First-principles data

compound, space group, system, theory, remark, result, experiment
ZrTi3S8, R-3m, -, HSE03, -, theoretical band gap 0.61 eV, -
RhMoV14, P4/mmm, -, r²SCAN, -, formation energy -0.12 eV per atom, -
VFeMg14O16, Pmmm, -, r²SCAN+U, -, energy above hull 31 meV/atom; density 3.87 g/cm³, -
Ca2AsBr, C2/c, -, HSE, -, theoretical band gap 2.09 eV, -
AlAuHf4N2, P-6m2, -, r²SCAN, -, width of hyperbolic range 0.00 eV; mean interband ε2 from 800 to 2500 nm 32, -
Mg6LuLi, P-43m, -, r²SCAN, -, net magnetic moment 0.00 μB per atom, -
brucite (MgO2H2), -, -, B3LYP, -, volume 8.6 Å³ per atom, volume 8.15 Å³/atom (diffraction)
TiInRb2Cl6, P2_1/c, -, r²SCAN+U+rVV10, -, energy above hull 34 meV/atom; density 3.07 g/cm³, -
SrRh2(P2O7)2, P-1, "(010) surface, ending in half a plane of SrRh over O", r²SCAN, -, surface energy 1.25 J/m², -
La4CoO8, Cmmm, -, r²SCAN+U, -, magnetisation 0.065 T, -
NbTaZr, I4mm, -, r²SCAN, -, unscreened plasma energy of free electrons 5.44 eV; least unscreened plasma energy over polarisations 4.38 eV; lowest plasmon 12.86 eV; plasmonic quality −ε1/ε2 at 633 nm 0.43; sunlight absorbed by an opaque piece 34 %; daylight through a 10 nm film 27 %, -
CrFeF6, R-3, 300 K, r²SCAN+U, -, frequency below which heat is carried in 100 nm grains (50%) 95 cm-1; frequency below which heat is carried in 100 nm grains (90%) 311 cm-1, -
ReCs2OCl5, I4mm, -, r²SCAN+rVV10 shifted to the HSE06 gap, -, theoretical onset above band gap 1.99 eV; onset of direct absorption at 10 per μm 4.37 eV; direct absorption at 589 nm 0.00 per μm; efficiency of an ideal solar cell 0.5 μm thick by direct absorption 3.4 %, -
MoTi2Hf, Immm, -, r²SCAN, -, "electrons per atom (filled shells, Hf 5d) 3.0; band centre from the Fermi level (filled shells, Hf 5d) -1.62 eV; electrons per atom (filled shells, Ti 3d) 2.8; band centre from the Fermi level (filled shells, Ti 3d) -1.24 eV; electrons per atom (filled shells, Mo 4d) 5.6; band centre from the Fermi level (filled shells, Mo 4d) -1.62 eV", -
Ga2Co3Mn6Ti6Si, P-3m1, -, r²SCAN, -, formation energy -0.29 eV per atom, -
PtRuLaGe2, P4/nmm, -, r²SCAN, -, bulk modulus 141 GPa, -
V2HfCaO8, I-4, temperature: 300, "Boltzmann equation in PET-MAD, on a structure that the potential relaxed and DFT didn't", -, "mean lattice thermal conductivity at 300 K by the Boltzmann equation in a learned potential 3.04 W/(m K); lattice thermal conductivity in its best direction at 300 K by the Boltzmann equation in a learned potential 3.19 W/(m K); lattice thermal conductivity in its worst direction at 300 K by the Boltzmann equation in a learned potential 2.74 W/(m K); ratio of the best direction's lattice thermal conductivity to the worst's at 300 K by the Boltzmann equation in a learned potential 1.16; mean lattice thermal conductivity with one isotope of each element at 300 K by the Boltzmann equation in a learned potential 3.05 W/(m K); mean width of the phonons, as a share of their frequency, at 300 K by the Boltzmann equation in a learned potential 1.89 %", -
Sn3Al2SiO11, P1, -, optB88-vdW, -, hole mass (harmonic mean over directions) 2.757 m_e, -
R-3m CdCN2(01-12) on Pm-3m SrTiO3(100), -, -, r²SCAN+rVV10, -, work of separation 1.08 J/m²; shortest distance across 2.21 Å; interface dipole -0.486 eV, -
Rb4PaU3S8, R-3m, -, r²SCAN+rVV10, -, volume 27.8 Å³ per atom, -
amorphous Ge22Sb18Se60, -, -, r²SCAN+rVV10, a learned potential made the glass, density 4.722 g/cm³; Young's modulus 20.168 GPa; mean coordination 2.667; mean bond length 2.504 Å; formation energy -0.185 eV/atom, -
Ba7Al4Ge9, Fmm2, -, r²SCAN, -, bulk modulus 41 GPa, -
Ca5ScIn6, Immm, -, r²SCAN, -, theoretical band gap 0.00 eV, -
ordered ZnTe0.2Se0.8, I-4m2, "N_Se, 4f position, fractional coordinates 0, 0.5, 0.05", HSE, -, transition level above valence band (0/-1) 0.09 eV; transition level below conduction band (0/-1) 1.98 eV, -
Ga6Zn6Ca, Immm, -, r²SCAN, -, field gradient Vzz (Ca) 0.03 ×10²¹ V/m², -
Bi4Sr10O3, I4/mmm, -, r²SCAN+rVV10, -, states at Fermi level with spin-orbit coupling 0.38 per eV per atom, -
AgRhMg6, I4/mmm, "Va_Ag×, 72-atom cell, chemical potentials of the pure elements", TM, doubtful: it includes the strain energy of another functional's geometry, formation energy 0.52 eV, -
Cr6C2N, P-31m, -, r²SCAN, -, shear modulus 130 GPa; Young's modulus 309 GPa; Poisson ratio 0.18; density 6.29 g/cm³; hydrostatic bulk modulus 163 GPa; universal anisotropy index 0.02, -
Pu2NiSrN4, Cmcm, -, r²SCAN, -, "electrons per atom (filled shells, N 2p) 3.9; band centre from the Fermi level (filled shells, N 2p) -3.34 eV", -
ScAuBaSe3, P2_1/m, -, r²SCAN+SOC, "The undoped crystal's own electrons and holes change the coefficient by 10 μV/K or more up to 10¹⁹ per cm³ at 600 K and up to 10²⁰ at 900 K, and the second set's often at heavier doping and lower temperature too. Those values, of which some even have their sign reversed, hang on the gap, and on giving electrons and holes the same relaxation time. r2SCAN usually makes a gap too narrow. HSE06 gives these bands a gap of 0.87 eV", "undoped conductivity over relaxation time (third, 300 K) 0.00021 ×10¹⁸ per Ω m s; undoped conductivity over relaxation time (third, 600 K) 0.018 ×10¹⁸ per Ω m s; undoped conductivity over relaxation time (third, 900 K) 0.085 ×10¹⁸ per Ω m s", -
La7RhCl12, R-3, -, r²SCAN+rVV10, -, energy above hull 119 meV/atom; cohesive energy 4.87 eV/atom; density 3.71 g/cm³, -
GaSbO4, Cmmm, -, r²SCAN, -, energy above hull 0.0 meV/atom; cohesive energy 4.59 eV/atom; density 6.56 g/cm³; formation energy with spin-orbit coupling -1.787 eV/atom, "GaSbO4 (tetragonal, P42/mnm): density 6.57 g/cm³ (powder, from lattice parameters, X-ray density)"